Calculated properties

Within DFT-r2SCAN, YGeS (I4/mmm) (remark: metallic, and in good metals electrons carry most of the heat) is found to have a bulk-to-shear modulus ratio of 1.53, a longitudinal wave velocity of 5.62 km s⁻¹, a S-wave velocity V_S of 3.32 km s⁻¹, an average sound velocity of 3.67 km s⁻¹, a Debye temperature (Θ_D) of 397 K and a κ_ph,min of 0.90 W/m·K.
Within r2SCAN+rVV10, monoclinic YZrTe3 (No. 11) is found to have a mean atoms-in-molecules (AIM) charge on Y of 1.82 e, a mean atoms-in-molecules (AIM) charge on Zr of 1.57 e and a mean atoms-in-molecules (AIM) charge on Te of -1.13 e.
the (001) tetragonal Co5Al4Si surface (No. 123) (Al-terminated, with Co, Al, Co, Al and Co beneath) was studied in DFT-r2SCAN, where its work function equals 3.69 eV.
tetragonal Pb7SnTe8 (No. 123) was studied in DFT-HSE06, where its theoretical bandgap energy equals 0.79 eV.
Within r2SCAN+rVV10, orthorhombic C7NClF4 (No. 29) is found to have an average volume per atom of 13.2 Å3/atom. In the lab, C7NClF4 (Pca21) shows a volume of 14.17 Å³/atom (180 K, diffraction).
Within DFT-r2SCAN, rhombohedral holmium oxyfluoride is found to have a stiffness matrix element C11 of 261 GPa, a stiffness matrix element C12 of 113 GPa, a stiffness matrix element C13 of 109 GPa, a stiffness matrix element C33 of 231 GPa, a stiffness matrix element C44 of 89.0 GPa and a stiffness matrix element C14 of 27.7 GPa.
Within DFT-r2SCAN, rhombohedral CdZnSeS (No. 160) (at 300 K) is found to have a Λ_median of heat-carrying phonons of 130 nm, a median velocity of the phonons responsible for heat conduction of 2.1 km s⁻¹ and a median lifetime of the phonons responsible for heat conduction of 61 ps.
Cu2GaF6 (Pnnm) was studied in r2SCAN+U, where its distance to the convex hull equals 77 meV per atom and its volumetric mass density equals 4.57 g/cc.